Calculated properties

crystal & symmetry & case & method & mean atomic volume [Å^3/atom] & experiment \\
\hline
strontium lanthanum germanide (Sr$_4$La$_3$Ge$_{13}$) & Cmcm & - & r2SCAN & 25.2 & - \\
potassium mercury tin selenide (K$_2$HgSnSe$_4$) & I-42m & - & r²SCAN+rVV10 & 28.0 & volume 28.27 Å³/atom (diffraction) \\
Ba2SnTiO6 & P4/mmm & started as Pmm2 & rigid-ion Morse (force field) & 13.4 & - \\
lanthanum yttrium oxide (LaYO$_3$) & P-6m2 & - & r2SCAN & 20.7 & - \\
copper platinum oxide (CuPtO$_4$) & P2$_1$/c & - & r2SCAN & 10.2 & - \\
manganese tantalum selenide (MnTa$_2$Se$_6$) & C2/m & - & r²SCAN+rVV10 & 21.9 & - \\
Ga$_2$Al$_4$N$_3$As$_3$ & P3m1 & - & HSE06 & 16.2 & - \\
HfZrTi2Ge8 & Pmm2 & 1 + 1 superlattice & PET-MAD-S 1.6 (machine-learned potential) & 17.0 & - \\